We ran DFT-HSE06 on K2OsCl4F2 (I4/mmm) and found that its calculated direct band gap is 2.27 eV.

We ran DFT-r2SCAN on hexagonal GaZr2 (#189) and found that its N(EF) is 0.67 per eV per atom.

We ran DFT-r2SCAN on half-Heusler CuMgSb (#216) and found that its spin polarization of the current (negative for minority spin) is 0.00 %, its lowest plasma frequency ωp along any direction is 2.22 eV, its max. eigenvalue of the ωp tensor is 2.22 eV, its ρ × λ is 60.4 10⁻¹⁶ Ω m², its (ρλ)_min (best transport axis) is 60.4 10⁻¹⁶ Ω m² and its highest ρλ among the transport axes is 60.4 10⁻¹⁶ Ω m².

When orthorhombic CaHfO3 (#62) is calculated with an estimate of Ce³⁺'s light (r²SCAN+U ΔSCF and a learned potential's force constants), the predicted Stokes shift ΔS of the Ce³⁺ activator is 0.55 eV and the est. emission FWHM per band (Ce³⁺ doublet, 300 K) is 297 meV.

When monoclinic Cl12Cs2Cu3Pu (#12) is calculated with r²SCAN+U+rVV10, the volume is 29.0 Å^3/atom.

We ran r²SCAN + SOC on p-type carriers in monoclinic ordered ZnGeAs1.5P0.5 (#5) (remark: The undoped crystal's own electrons and holes change the coefficient by 10 μV/K or more up to 10¹⁸ per cm³ at 900 K, and the second set's often at heavier doping and lower temperature too. Those values hang on the gap, and on giving electrons and holes the same relaxation time. r2SCAN usually makes a gap too narrow. HSE06 gives these bands a gap of 1.30 eV) and found that its max. power factor/τ (T = 300 K) is 9.5 ×10¹⁰ W/(m K² s), its max. power factor/τ (T = 600 K) is 33 ×10¹⁰ W/(m K² s) and its max. power factor/τ (T = 900 K) is 63 ×10¹⁰ W/(m K² s).

When orthorhombic AuCa2N (#63) is calculated with r²SCAN+rVV10, the volume is 19.4 Å^3/atom. In experiments on it, the volume is 19.89 Å³/atom (diffraction).

We ran DFT-r2SCAN on tetragonal NiRuTi2 (#123) and found that its average Bader volume of Ti is 9.6 Å3, its average Bader volume of Ni is 16.5 Å3 and its average Bader volume of Ru is 20.0 Å3.

When monoclinic B5LaMgO10 (#14) is calculated with DFT-HSE06, the phonon mean free path at 50% cumulative lattice thermal conductivity at 300 K (BTE, HSE06) is 34.7 nm and the relative weight of the four-phonon channel in the scattering of phonons that carry heat, from HSE06-based Boltzmann transport at 300 K is 5.1 %.

When monoclinic GeNiSiZr2 (#12) (under biaxial strain of +2.4% in the (001) plane) is calculated with HISS, the calculated band-gap energy is 0.00 eV.

When electrons in the conduction band of triclinic C4H6AgN3O3S (#2) is calculated with r²SCAN + SOC, the thermoelectric power (TEP) at 600 K with doping of 1e+18 per cubic centimetre is -672 uV/K, the thermoelectric power (TEP) at 600 K with doping of 1e+19 per cubic centimetre is -474 uV/K, the thermoelectric power (TEP) at 600 K with doping of 1e+20 per cubic centimetre is -277 uV/K and the thermoelectric power (TEP) at 600 K with doping of 1e+21 per cubic centimetre is -86 uV/K.

We ran DFT-PBEsol on tetragonal Al5AuZr (#123) (remark: without LO-TO splitting) and found that its highest optical phonon frequency at Γ is 316 cm⁻¹.

We ran DFT-r2SCAN on β-As2Cu2O7 and found that its net magnetic moment μ is 0.18 μ_B/atom.

We ran GW (G₀W₀@r²SCAN) on monoclinic SSeSi (#14) and found that its calculated direct band gap is 4.50 eV, its Z factor at the valence band edge is 0.78, its Z factor at the conduction band edge is 0.81, its calculated band gap with SOC is 4.45 eV and its calculated direct gap Eg,dir with spin-orbit coupling included is 4.50 eV.

When epsilon-Cu3Sb (011) (#59) (Cu termination above Cu and Cu) is calculated with DFT-r2SCAN, the WF is 4.78 eV.

When orthorhombic Li6Pb5Sr3 (#71) is calculated with DFT-r2SCAN, the volume is 26.0 Å^3/atom.

When monoclinic As4Ni2Pd2Ti2Zr (#6) is calculated with DFT-r2SCAN, the zirconium 4d occupation number per atom is 3.0, the band center ε_4d − EF of occupied Zr states is -3.12 eV, the titanium 3d occupation number per atom is 3.0, the band center ε_3d − EF of occupied Ti states is -2.33 eV, the nickel 3d occupation number per atom is 8.9 and the band center ε_3d − EF of occupied Ni states is -2.22 eV.

When a neutral Sb-site vacancy in orthorhombic BaSb2Zn2 (#62) (4c site (0.48, 0.25, 0.84), under Sb-rich conditions) is calculated with r²SCAN+rVV10 (remark: ends as Zn on Sb's site beside a vacancy of Zn), the defect formation energy without geometry optimisation is 2.91 eV.

When tetragonal Pd4SrTe2 (#136) is calculated with DFT-r2SCAN, the plasma energy ħω_p is 3.06 eV, the Fermi velocity vF (rms) is 4.00 ×10⁵ m/s, the figure of merit ρ0λ is 22.7 ×10⁻¹⁶ Ω m², the smallest intraband plasma frequency is 1.82 eV, the largest principal plasma frequency is 4.64 eV and the product of bulk resistivity and mean free path (ρ0λ) along the optimal axis is 10.2 ×10⁻¹⁶ Ω m².

We ran DFT-r2SCAN on BaSr6Ca3 (P-1) and found that its volume is 53.5 Å^3/atom.

When triclinic O16RhZr7 (#1) is calculated with DFT-r2SCAN, the theoretical density is 6.05 g/cm^3, the formation energy with respect to competing phases is 78 meV atom⁻¹ and the E_coh per atom is 7.10 eV per atom.

We ran DFT-r2SCAN on triclinic IrO4Pb (#1) (remark: the magnetic order is undecided) and found that its maximum local magnetic moment is 0.62 μB, its magnetisation μ0M is 0.22 T and its spin polarization ratio at the Fermi energy (absolute value) is 33 %.

When interstitial Cl in monoclinic Ga2O3 is calculated with r²SCAN with HSE06 band edges, the (+/-) thermodynamic transition level above the valence band edge is 2.79 eV and the (+/-) thermodynamic transition level below the conduction band edge is 1.39 eV.

We ran DFT-HSE06 on orthorhombic Na2(NH3)3BC3N3 (#36) and found that its calculated direct band gap is 3.25 eV and its calculated band gap with SOC is 3.25 eV.